Calculated properties

Formula, Symmetry, System, Functional, Result, experiment
P2 S3, "R-3m, No. 166", -, rVV10, theoretical smallest direct gap 0.656 eV, -
zinc-blende MgTe, -, -4.5% uniaxial strain parallel to [111], HSE06, "theoretical smallest direct gap 3.056 eV; energy relative to the unstrained cell 10.30 meV/atom; uniaxial stress, positive in tension -2.076 GPa", unstrained MgTe (F-43m): band gap = 3.5 eV (quoted in the Experimental column of Table 1)